First-principles data

We ran r²SCAN+SOC on Zr3Co2 (#12) and found that its spin contribution to the magnetization is 0.06 T. We ran r²SCAN+SOC on HfMn3Pt12 (P4/mmm) and found that its spin contribution to the magnetization is 0.66 T. We ran r²SCAN+SOC on CaFe3Al9 (C2/m) and found that its spin contribution to the magnetization is 0.30 T. When CaFeB (#129) is calculated with r²SCAN+SOC, the spin contribution to the magnetization is 0.22 T. We ran r²SCAN+SOC on FePt9In2 (#123) and found that its spin contribution to the magnetization is 0.33 T. When Co3Rh3Pt2 (#47) is calculated with r²SCAN+SOC, the spin contribution to the magnetization is 1.00 T. When V2W (#164) is calculated with r²SCAN+SOC, the spin contribution to the magnetization is 0.15 T. Experiment gives MnCoNiAl (alloy, Pm-3m) a saturation moment per atom of 1.225 μB (magnetometry). We ran r²SCAN+SOC on quaternary Heusler MnCoNiAl and found that its spin contribution to the magnetization is 1.24 T. When NbV2Ir3 (#123) is calculated with r²SCAN+SOC, the spin contribution to the magnetization is 0.22 T. We ran r²SCAN+SOC on HfMn2Si2 (#139) and found that its spin contribution to the magnetization is 0.71 T. When CsMnZrSe3 (#63) is calculated with r²SCAN+SOC, the spin contribution to the magnetization is 0.28 T. When Mo2CrRh9 (#123) is calculated with r²SCAN+SOC, the spin contribution to the magnetization is 0.19 T.